Calculated properties

Calculations on Cu with GGA-PBE yield an average volume per atom of 12.0 Å3/atom. Measurements on it find a volume of 11.50 Å³/atom (diffraction).
Calculations on PtNa2O3 (space group C2/m) with GGA-PBE yield a crystal density of 6.85 g cm⁻³, a ΔE vs. competing phases of 5 meV atom⁻¹ and an E_coh of 4.00 eV atom⁻¹.
Calculations on AlScGaInO6 (space group Cm) with GGA-PBEsol (remark: doubtful) yield a harmonic mean of the directional hole effective masses of 2.485 m_0.
With GGA-PBEsol, we obtain for beta-BiKS2 an E_form of -0.83 eV atom⁻¹.
Calculations on In2GaAs2Sb (space group I-4m2) with GGA-PBEsol yield a lowest zone-centre optic mode frequency (negative when imaginary) of 37.21 1/cm.
Calculations on B1 LiCl with LDA yield a me* of 0.46 m_0.
With r²SCAN, we obtain for cristobalite-type BAsO4 a me* of 0.65 m_0.
With vdW-DF-cx, we obtain for Tl2AsF5 (space group Fmm2) an E_form of -1.93 eV atom⁻¹.